Simulation summary

tetragonal Co$_{5}$Zn$_{2}$SiB$_{2}$ [P4/mbm] by DFT-r2SCAN -> Zn-site V$_{zz}$ 2.16 ×10²¹ V/m², Zn-site field-gradient asymmetry parameter 0.42, unsigned quadrupole coupling constant (QCC) of Zn 6.38 MHz, highest Zn NQR frequency 1.85 MHz, Si-site V$_{zz}$ 2.72 ×10²¹ V/m², Si-site field-gradient asymmetry parameter 0.00
tetragonal Zn$_{3}$BeS$_{4}$ [I$\bar{4}$2m], temperature: 300 by r²SCAN+rVV10 -> κ$_{L}$ along the highest-κ direction at 300 K (r2SCAN, BTE) 19.82 W/m·K, lattice contribution to the thermal conductivity at 300 K (directional average, single isotope per element, r2SCAN + BTE) 20.74 W/m·K, Γ$_{4ph}$/Γ$_{total}$ of heat-carrying phonons at 300 K (r2SCAN, BTE) 9.4 %, r2SCAN BTE mean free path Λ$_{50}$ at 50% thermal conductivity accumulation at 300 K 264.3 nm, κ$_{lat}$ along the a axis at 300 K from the phonon Boltzmann equation in r2SCAN 19.30 W/m·K, lattice contribution to the thermal conductivity along b at 300 K (Boltzmann transport, r2SCAN meta-GGA) 19.30 W/m·K
orthorhombic YAg$_{5}$Se$_{4}$ [Immm] by DFT-r2SCAN -> Y-site V$_{zz}$ 1.63 ×10²¹ V/m², Y-site field-gradient asymmetry parameter 0.24
P63mc CdS(10-10) on I41/amd ZrSiO4(100) by r²SCAN+rVV10 -> work of separation 0.373 J m-2, shortest nearest-neighbor distance across the interface 2.42 Å, interfacial dipole 0.816 eV
rhombohedral RuCuBi$_{2}$O$_{6}$ [R3], under an applied pressure of 2 GPa by DFT-r2SCAN (remark: not the ground state) -> magnetization M 0.30 μ_B/atom
monoclinic ScAsO$_{3}$ [C2/c], at T = 600 K by DFT-r2SCAN -> lattice component of thermal conductivity (κ$_{l}$) 2.8 W/m·K, isotope-pure lattice thermal conductivity (LTC) 2.8 W/m·K, phonon thermal conductivity κ$_{ph}$ in grains of size 100 nm 2.3 W/m·K, lattice thermal diffusivity 1.0 mm²/s, volumetric specific heat at constant volume 2.81 MJ/(m³ K), anharmonic phonon line width in % of frequency (heat-capacity-weighted average) 4.1
monoclinic Ag$_{2}$Ti$_{4}$O$_{9}$ [C2/m] by DFT-r2SCAN -> ΔE$_{hull}$ 20 meV atom⁻¹, energy of cohesion 6.01 eV per atom, mass per unit volume 4.92 g/cm3
CoPtZn2 [P4/mmm], Al substituting for Zn, 1 in 16 by DFT-PBEsol -> average DOS within approximately ±0.4 eV of the Fermi level 0.750 states/eV per atom, spin polarization around the Fermi energy -54.76 %, total spin magnetic moment of the cell 5.657 μ_B, maximum site-projected spin moment 0.872 μ_B
C9H3Co2FO6 [C2/c] by r²SCAN+rVV10 -> Curie–Weiss temperature -26 K
rhombohedral Na$_{3}$Tl$_{3}$CaBr$_{8}$ [R$\bar{3}$m] by r²SCAN+rVV10 -> ΔE$_{hull}$ 31 meV atom⁻¹, energy of cohesion 3.17 eV per atom, mass per unit volume 4.69 g/cm3, E$_{form}$ (SOC) -1.503 eV per atom
monoclinic La$_{2}$AgP$_{2}$O [C2/m], Cl substituting for O by DFT-HSE06 (remark: further charges may be stable) -> transition level ε(0/+1) measured from the VBM 0.58 eV, transition level ε(0/+1) measured down from the CBM 0.00 eV
tetragonal CuFeTeO$_{6}$ [P4$_{2}$nm] by r²SCAN+U (remark: without LO-TO splitting) -> maximum zone-center phonon frequency (no LO-TO splitting) 739 1/cm
orthorhombic Hf$_{2}$SnO [Fdd2], under an applied pressure of 2 GPa by DFT-r2SCAN -> average volume per atom 17.9 Å³/atom
interfacial Be_Ge or Be_Si defect in the Si$_{0.75}$Ge$_{0.25}$/Si(110) heterostructure, 1.19×10¹⁴/cm² by DFT-HSE06 (remark: the alloy is an ordered stand-in) -> segregation energy from bulk Si -0.31 eV, interface segregation energy with respect to a bulk-like site in Si$_{0.75}$Ge$_{0.25}$ 0.04 eV, solute partitioning energy from silicon into Si$_{0.75}$Ge$_{0.25}$ -0.35 eV
triclinic Nd$_{5}$Co$_{2}$O$_{12}$ [P1] by r²SCAN+U (remark: 4f levels left out) -> ΔE$_{hull}$ 59 meV atom⁻¹, mass per unit volume 6.47 g/cm3, total magnetic moment μ$_{tot}$ excluding 4f electrons 0.00 μB per formula unit
NbBr2 [C2/m] by r²SCAN+rVV10 -> sliding energy barrier 2.18 meV Å⁻²
tetragonal Y$_{2}$Ni$_{4}$InSi$_{3}$ [P$\bar{4}$m2] by DFT-r2SCAN -> σ$_{abs}$/V for a small spherical nanoparticle in water at λ = 400–700 nm 22 μm²/μm³, σ$_{abs}$/V for a small spherical nanoparticle in water at λ = 700–1350 nm 8.0 μm²/μm³
cubic BaGeF$_{6}$ [Fm$\bar{3}$m] by revTPSS -> average volume per atom 21.2 Å³/atom [observed: BaGeF6 (R-3m): volume = 13.63 Å³/atom (diffraction)]
trigonal Cd$_{2}$HgZnTe$_{4}$ [P3m1], +2.25% shear deformation between [0001] and [11$\bar{2}$0] by DFT-r2SCAN -> lowest optical-branch frequency at the BZ center (negative for an imaginary mode) 19.22 1/cm
rhombohedral Ca$_{2}$AsAt [R$\bar{3}$m] by r²SCAN+rVV10 -> conduction-band density-of-states effective mass 1.2 m0, effective density of states in the conduction band at 300 K 3.1e+19 per cm³, spacing of the two lowest CBs 1.01 eV, effective mass of a hole (m*$_{h}$) 1.5 m0, density of states effective mass of holes 2.2 m0, hole effective density of states (Nv) at 300 K 8.2e+19 per cm³
B2Se3 [Cmc21] by DFT-r2SCAN -> lowest optical-branch frequency at the BZ center (negative for an imaginary mode) 95.57 1/cm, relative permittivity ε$_{r}$ (electronic contribution, averaged over directions) 7.811, directionally averaged long-wavelength refractive index 2.795
Cu$_{2}$HgGe$_{0.133}$Sn$_{0.867}$S$_{4}$ [I$\bar{4}$2m], configurationally random alloy by DFT-HSE06 -> calculated bowing parameter b of the energy gap 0.03 eV
trigonal ZnBeTe$_{2}$ [P3m1] by r²SCAN+rVV10 -> enthalpy of formation -0.46 eV per atom
monoclinic Sr$_{2}$UNpO$_{6}$ [P2$_{1}$/c] by DFT-HSE06 -> max abs(m) in Np atomic spheres 2.62 μ_B, max abs(m) in U atomic spheres 1.67 μ_B
suredaite (PbSnS$_{3}$), neutral Sn monovacancy, Sn-rich limit by r²SCAN+rVV10 -> ΔM$_{net}$ 0.0 μ_B
trigonal Mg$_{2}$Ga$_{2}$S$_{5}$ [P$\bar{3}$m1], +2% isotropic strain within the (0001) plane by BEEF-vdW -> energy relative to the unstrained structure 6.561 meV atom⁻¹, mean in-plane stress (negative in compression) 2.525 GPa
Y2AuIn [Amm2] by DFT-r2SCAN (remark: metallic, and in good metals electrons carry most of the heat) -> B/G 2.17, speed of longitudinal sound waves 3.90 km s⁻¹, transverse speed of sound 2.08 km s⁻¹, mean sound speed 2.32 km s⁻¹, T$_{D}$ 234 K, minimum lattice thermal conductivity 0.51 W/m·K
cubic CaYCo$_{4}$ [F$\bar{4}$3m] by DFT-r2SCAN -> σ$_{abs}$/V for a small spherical nanoparticle in water at λ = 400–700 nm 19 μm²/μm³, σ$_{abs}$/V for a small spherical nanoparticle in water at λ = 700–1350 nm 3.9 μm²/μm³
cubic TmAu(110) grown on trigonal GaAsO$_{4}$(01$\bar{1}$2) by r²SCAN+rVV10 -> shortest nearest-neighbor distance across the interface 2.05 Å
orthorhombic NiIrGe$_{2}$ [Pmc2$_{1}$] by DFT-r2SCAN -> average volume per atom 14.5 Å³/atom
rhombohedral LaMg$_{3}$Bi$_{3}$ [R$\bar{3}$], Bi self-interstitial, under the most favorable growth conditions for the defect by r²SCAN+rVV10 with HSE06 band edges (remark: further charges may be stable) -> E$_{f}$(q = +3, E$_{F}$ = E$_{VBM}$) 0.29 eV, E$_{f}$(q = +2, E$_{F}$ = E$_{VBM}$) 0.77 eV, E$_{f}$(q = +1, E$_{F}$ = E$_{VBM}$) 1.53 eV, E$_{f}$(q = 0, E$_{F}$ = E$_{VBM}$) 2.23 eV, E$_{f}$(q = -2, E$_{F}$ = E$_{VBM}$) 3.80 eV
In0.1875Ga0.8125As0.75P0.25/GaAs on GaAs(001) by HSE06 + spin-orbit coupling -> electron barrier from In$_{0.1875}$Ga$_{0.8125}$As$_{0.75}$P$_{0.25}$ into GaAs 0.052 eV, hole barrier from In$_{0.1875}$Ga$_{0.8125}$As$_{0.75}$P$_{0.25}$ into GaAs -0.062 eV, calculated E$_{g}$(In$_{0.1875}$Ga$_{0.8125}$As$_{0.75}$P$_{0.25}$) 1.314 eV, calculated E$_{g}$(GaAs) 1.304 eV